Simulation summary

Measurements on ZrSnF6 (phase not stated) find a density of 4.21 g/cm³ (298 K). When cubic zirconium tin fluoride (ZrSnF6) (#225) is calculated with r2SCAN, the energy above hull is 82 meV/atom, the cohesive energy is 5.13 eV/atom, the density is 3.13 g/cm³ and the formation energy with spin-orbit coupling is -3.347 eV/atom.

We ran Tersoff (force field) on 4H-SiC (+0.5% isotropic strain within the (10-10) plane) and found that its energy relative to the unstrained cell is 0.898 meV/atom and its mean in-plane stress, positive in tension is 2.827 GPa.

We ran r2SCAN on Cs2Be2Br5Cl (Cm) and found that its density is 3.583 g/cm³, its mean distance to the nearest neighbour is 2.450 Å, its lattice constant a is 11.87 Å, its lattice constant b is 9.466 Å, its lattice constant c is 5.935 Å and its β of the conventional cell is 92.29 °.

When Li3La5Ti6Nb2O26 (P2) is calculated with r2SCANh, the calculated least direct gap is 3.53 eV, the calculated band gap with spin-orbit coupling is 3.41 eV, the density is 5.15 g/cm³ and the energy above competing phases is 32 meV/atom.

We ran r2SCAN on orthorhombic Br1 Cd1 I3 In1 Li1 (#62) and found that its density is 4.88 g/cm³, its energy above competing phases is 41 meV/atom and its cohesive energy is 2.37 eV/atom.

We ran BEEF-vdW on monoclinic Bi7 F11 O5 (#5) (remark: it relaxed far from the starting structure) and found that its formation energy is -2.1 eV per atom.

We ran r2SCAN on tetragonal yttrium palladium gallium silicide (Y2Pd3GaSi4) (#115) and found that its interband ε2 (0.5 eV) is 53, its interband ε2 (0.75 eV) is 27, its interband ε2 (1 eV) is 19, its interband ε2 (1.25 eV) is 18, its interband ε2 (1.5 eV) is 16 and its interband ε2 (2 eV) is 17.

We ran r2SCAN on rhombohedral Sr2Ni15Zn2 intermetallic (#166) and found that its calculated band gap is 0.0 eV.

When tetragonal niobium chromium carbide (Nb2Cr2C3) (#123) (double counting: fixed, bands: pbesol, kelvin: 600) is calculated with PBEsol+DMFT at 600 K with a fixed double counting, paramagnetic, the paramagnet's gap by DMFT is 0.0 eV, the mass enhancement by DMFT is 2.30, the electronic heat capacity coefficient γ by DMFT, per formula unit is 28.8 mJ/(mol K²), the lasting local moment by DMFT is 1.35 μB and the instantaneous local moment by DMFT is 2.437 μB.

When C2/m NbSb2(001) on Fm-3m LuN(100) is calculated with r2SCAN+rVV10 with HSE06 band edges (remark: this method failed a lab check: a barrier's change between two metals on one substrate), the electron barrier is -0.0182 eV and the hole barrier is 1.08 eV.

When hexagonal HfCoGa intermetallic (#189) is calculated with r2SCAN, the log moment slope with log volume is 3.17 and the hydrostatic bulk modulus is 154 GPa.

We ran r2SCAN on cubic Sc4CuAl12 intermetallic (#229) and found that its states at the Fermi level per eV per atom of its element (Sc 3d) is 0.62, its states at the Fermi level per eV per atom of its element (Cu 3d) is 0.076 and its states at the Fermi level per eV per atom of its element (Al 3p) is 0.18.

We ran r2SCAN on tetragonal manganese indium oxide (MnIn31O32) (#107) and found that its shear modulus is 28 GPa and its Young's modulus is 75 GPa.

We ran r2SCAN on the (001) face of tetragonal CoZnGa intermetallic (#129) and found that its work function is 3.6 eV.

Experiment gives SrIn2P2 (P63/mmc) a volume of 25.86 Å³/atom (90 K, diffraction). We ran optB88-vdW on rhombohedral strontium indium phosphide (SrIn2P2) (#166) and found that its volume is 27 Å³ per atom.

When tetragonal TiIrPtGa intermetallic (#119) is calculated with r2SCAN, the reflectance (450 nm) is 56 %, the reflectance (550 nm) is 53 %, the reflectance (633 nm) is 51 % and the reflectance (650 nm) is 50 %.